Simulation summary

[DFT-HSE06] LiMnP [#166]: computed Eg = 1.87 eV
[DFT-r2SCAN] Ca₂Fe(CN)₆ [#162]: computed Eg = 4.60 eV
[HSE06+D3] LaBiOSe₂ [#166]: computed Eg = 1.46 eV
[DFT-r2SCAN] Li9Pb7 [P4/mmm]: computed Eg = 0.00 eV
[DFT (LDA)] α-magnesium dihydride [#136]: computed Eg = 3.41 eV
[DFT-PBE] jacobsite (manganous ferrite): computed Eg = 0.00 eV [experiment: MnFe2O4 (Fd-3m): optical gap 1.5 eV (nanostructure, 6 nm, diffuse reflectance)]
[revPBE] Fe₃CoPtNi [#99], (001) plane strained biaxially by +1%, remaining dimensions unchanged: computed Eg = 0.00 eV
[DFT-HSE06] CaCN₃H₃ [#174]: computed Eg = 4.66 eV
[HSE06@PBE] CaBe₂P₂ [#164]: computed Eg = 1.48 eV
[r2SCAN+rVV10] spinel magnesium indium selenide: computed Eg = 1.51 eV
[r2SCAN+rVV10] LiNiN [#14]: computed Eg = 0.00 eV
[DFT-r2SCAN] TiCrB₂ [#26]: computed Eg = 0.00 eV
[DFT-r2SCAN] barium ferrate(VI) (BaFeO₄) [#62]: computed Eg = 1.65 eV
[DFT-HSE06] KTiCl₃ [#194]: computed Eg = 2.45 eV
[DFT-r2SCAN] La2Ni2Zn [Immm]: computed Eg = 0.00 eV
[DFT-HSE06] BaAg₂SnS₄ [#23]: computed Eg = 1.39 eV [experiment: band gap 1.77 eV (powder, UV-Vis-NIR diffuse reflectance)]
[PW91] lead(II) titanate (PbTiO₃) [#160]: computed Eg = 2.02 eV
[DFT-HSE06] In₂TeS, two-dimensional structure: computed Eg = 1.62 eV
[GFN1-xTB (tight binding)] B₂NP [#38]: computed Eg = 1.08 eV
[DFT-PBEsol] KPd₃O₆ [#63]: computed Eg = 0.00 eV
[HSE06+D3] ThS₂Cl₂ [#12]: computed Eg = 2.91 eV
[DFT-r2SCAN] Ta5As4 [I4/m]: computed Eg = 0.00 eV
[DFT (LDA)] Pb2ScNbO6 [Pmm2]: computed Eg = 2.28 eV [experiment: Pb2ScNbO6 (alloy, Pm-3m): band gap 3.2 eV (optical absorption edge)]
[HSE06@PBE] CaHgZnTe₃ [#156]: computed Eg = 1.15 eV